formula, symmetry, system, experimental value, functional, result
monoclinic C2H10AlB5N2O10, "Pc, monoclinic", -, -, r²SCAN+rVV10, average partial charge on nitrogen by Bader partitioning -1.17 e; average partial charge on hydrogen by Bader partitioning 0.34 e; average partial charge on aluminum by Bader partitioning 2.58 e; average partial charge on boron by Bader partitioning 2.43 e; average partial charge on carbon by Bader partitioning 0.33 e; average partial charge on oxygen by Bader partitioning -1.64 e
monoclinic Ga3AlAg4Te8, "C2, monoclinic", -, -, r2SCAN meta-GGA, average electron effective mass 0.09 m₀
orthorhombic Al4Pd2Zn, "Cmmm, orthorhombic", -, -, r2SCAN meta-GGA, formation energy -0.5 eV per atom
monolayer SnO stacked on monolayer WTe2, -, -, -, HSE06 with r²SCAN's spin-orbit shift, calculated bandgap of WTe2 1.14 eV; calculated bandgap of SnO 3.96 eV
SeF, P1, -, -, r²SCAN+rVV10 shifted to the HSE06 gap, long-wavelength refractive index 2.24; optical dielectric constant 5.02; RI at 589 nm 2.46; long-wavelength birefringence 0.525; 589 nm birefringence 0.722; direct optical absorption onset E_onset at 1 μm⁻¹ 2.58 eV
Y4BiTeSe2, P2/m, -, -, r²SCAN+rVV10, C46 26.1 GPa
orthorhombic HgBaSe2, "Pmc2_1, orthorhombic", r2SCAN+rVV10 optimized structure, band gap 1.56 eV (optical diffuse reflectance spectroscopy), an optimally tuned hybrid with spin-orbit coupling, calculated lowest direct bandgap 1.90 eV
tetragonal Pt5MgSc4, "P4/mmm, tetragonal", -, -, r2SCAN meta-GGA, zz component of the Mg electric-field-gradient tensor in its principal axis system 0.11 ×10²¹ V/m²; EFG asymmetry parameter η at the Mg site 0.00; Mg quadrupolar coupling constant CQ (absolute value) 0.514 MHz; highest nuclear quadrupole resonance frequency of magnesium 0.154 MHz
orthorhombic ZnAu5Ag6, "Immm, orthorhombic", -, -, r2SCAN meta-GGA, density of states at the Fermi level with spin-orbit coupling 0.27 per eV per atom
hexagonal InPd3Sr2, "P6_3/mmc, hexagonal", -, -, r2SCAN meta-GGA, Pd quadrupolar coupling constant CQ (absolute value) 141 MHz; highest nuclear quadrupole resonance frequency of palladium 42.0 MHz; zz component of the In electric-field-gradient tensor in its principal axis system -7.03 ×10²¹ V/m²; EFG asymmetry parameter η at the In site 0.00; In quadrupolar coupling constant CQ (absolute value) 131 MHz; highest nuclear quadrupole resonance frequency of indium 21.9 MHz
monoclinic SnGa4O8, "C2/m, monoclinic", -, -, r2SCAN meta-GGA, root-mean-square displacement of oxygen atoms along a at 298 K 0.079 Å; rms displacement u_rms of O along [010] at T = 298 K 0.068 Å; O c-axis RMS displacement at 298 K 0.077 Å
tetragonal Ni9Si2Sb, "P4/mmm, tetragonal", -, -, r2SCAN meta-GGA, B0 219 GPa
tetragonal AuCs, "I4_1/acd, tetragonal", -, -, r2SCAN meta-GGA, formation energy -0.3 eV per atom
Y4Pt3Cu, Pmm2, -, -, r2SCAN meta-GGA, "Drude plasma frequency 4.32 eV; RMS Fermi velocity 4.96 ×10⁵ m/s; ρ0λ product 14.1 ×10⁻¹⁶ Ω m²; ωp,min 2.98 eV; maximum Drude plasma frequency 5.18 eV; resistivity × MFP along the best axis 10.2 ×10⁻¹⁶ Ω m²"
tetragonal IrNi15Fe4, "P4/mmm, tetragonal", -, -, r2SCAN meta-GGA, g(EF) 0.77 per eV per atom
SiO2 (100) (I-42d)/MgS (100) heterojunction, -, -, -, r²SCAN+rVV10 with HSE06 band edges, Ev(SiO2) - Ev(MgS) -3.06 eV; Ec(SiO2) - Ec(MgS) 0.930 eV
orthorhombic Al2Cu2O5, "Pna2_1, orthorhombic", -, -, r2SCAN meta-GGA, net magnetization 0.0 μB/atom
hexagonal Sn2CuHf6, "P-62m, hexagonal", -, -, r2SCAN meta-GGA, tin 5p occupation number per atom 3.0; mean energy of the filled tin 5p states measured from the Fermi level -2.86 eV
orthorhombic SnGe2C4Si, "Ama2, orthorhombic", -, -, HSE06 hybrid DFT, volume per atom 12 Å³/atom
cubic V3Si, -, -, -, BLYP, net magnetization 0.0 μB/atom
triclinic Al4Bi2Se7, "P-1, triclinic", without spin polarization, -, r2SCAN meta-GGA, formation energy -0.7 eV per atom
trigonal Rh2CaO6, "P-31m, trigonal", -, -, GGA-PBEsol, min. optical phonon freq. at Γ (imag. as negative) 151.1 1/cm
hexagonal SnHf4MgC2, "P-6m2, hexagonal", -, -, r2SCAN meta-GGA, "absorption cross section per particle volume (C_abs/V) for a small sphere immersed in water, 400 to 700 nm 19 μm²/μm³; absorption cross section per particle volume (C_abs/V) for a small sphere immersed in water, 700 to 1350 nm 6.1 μm²/μm³"
Sr3Cu2O4, Cmcm, -, -, r2SCAN meta-GGA, largest atomic magnetic moment 0.46 μB; magnetization 0.00 T; magnitude of the spin polarization at the Fermi level 0.00 %; energy change from FM to the most stable non-FM ordering -65 meV per magnetic atom